{"formula": "trigonal CoBiAgF6", "sg": "P-31c, No. 163", "xc": "r2SCAN+U", "rigidity modulus [GPa]": 11.8, "E-modulus [GPa]": 32.6, "ν": 0.38, "ρ_calc [g/cc]": 5.89, "bulk modulus of elasticity [GPa]": 33.0, "universal anisotropy": 1.7}
{"formula": "monoclinic K3HS2O8", "sg": "C2/c, No. 15", "xc": "DFT (r2SCAN)", "rigidity modulus [GPa]": 15.0, "E-modulus [GPa]": 38.3, "ν": 0.28, "ρ_calc [g/cc]": 2.62, "bulk modulus of elasticity [GPa]": 28.9, "universal anisotropy": 0.76, "experiment": "density 2.59 g/cm³ (monoclinic)"}
{"formula": "monoclinic Tb6Cs2N2Te7", "sg": "C2/m, No. 12", "xc": "r2SCAN+rVV10", "rigidity modulus [GPa]": 17.7, "E-modulus [GPa]": 45.7, "ν": 0.29, "ρ_calc [g/cc]": 6.40, "bulk modulus of elasticity [GPa]": 35.5, "universal anisotropy": 0.63}
{"formula": "Ti3Bi", "sg": "Pm-3n", "xc": "DFT (r2SCAN)", "rigidity modulus [GPa]": 54.8, "E-modulus [GPa]": 141, "ν": 0.28, "ρ_calc [g/cc]": 7.81, "bulk modulus of elasticity [GPa]": 109, "universal anisotropy": 0.67}
{"formula": "tetragonal PtPdCaGe2", "sg": "I-4m2, No. 119", "xc": "DFT (r2SCAN)", "rigidity modulus [GPa]": 25.3, "E-modulus [GPa]": 70.1, "ν": 0.38, "ρ_calc [g/cc]": 8.59, "bulk modulus of elasticity [GPa]": 99.1, "universal anisotropy": 3.3}
{"formula": "monoclinic Fe2CaGe2", "sg": "C2/m, No. 12", "xc": "DFT (r2SCAN)", "rigidity modulus [GPa]": 55, "E-modulus [GPa]": 135}
{"formula": "orthorhombic Ta8B11", "sg": "Cmcm, No. 63", "xc": "DFT (r2SCAN)", "rigidity modulus [GPa]": 226, "E-modulus [GPa]": 545}
{"formula": "Be2HfF8", "sg": "P-4n2", "xc": "DFT (r2SCAN)", "rigidity modulus [GPa]": 23, "E-modulus [GPa]": 60}
{"formula": "rock-salt CaS", "sg": "Fm-3m", "xc": "DFT (r2SCAN)", "rigidity modulus [GPa]": 43.3, "E-modulus [GPa]": 105, "ν": 0.21, "ρ_calc [g/cc]": 2.59, "bulk modulus of elasticity [GPa]": 61.5, "universal anisotropy": 0.24, "experiment": "density 2.58 g/cm³ (oldhamite, cubic), bulk modulus 56.7 GPa (oldhamite, XRD under pressure)"}
{"formula": "MgTi2N3", "sg": "Immm", "xc": "DFT (PBEsol)", "rigidity modulus [GPa]": 192, "E-modulus [GPa]": 458}
{"formula": "calcite-type GaBO3", "xc": "DFT (r2SCAN)", "rigidity modulus [GPa]": 117, "E-modulus [GPa]": 297, "ν": 0.27, "ρ_calc [g/cc]": 4.98, "bulk modulus of elasticity [GPa]": 208, "universal anisotropy": 0.42}
{"formula": "tetragonal Ti2CN", "sg": "P4/mmm, No. 123", "xc": "DFT (r2SCAN)", "rigidity modulus [GPa]": 214, "E-modulus [GPa]": 513, "ν": 0.20, "ρ_calc [g/cc]": 5.17, "bulk modulus of elasticity [GPa]": 282, "universal anisotropy": 0.01, "experiment": "Ti2CN (alloy, Fm-3m): Young's modulus 430 GPa (sound velocity), Poisson's ratio 0.17 (sound velocity)"}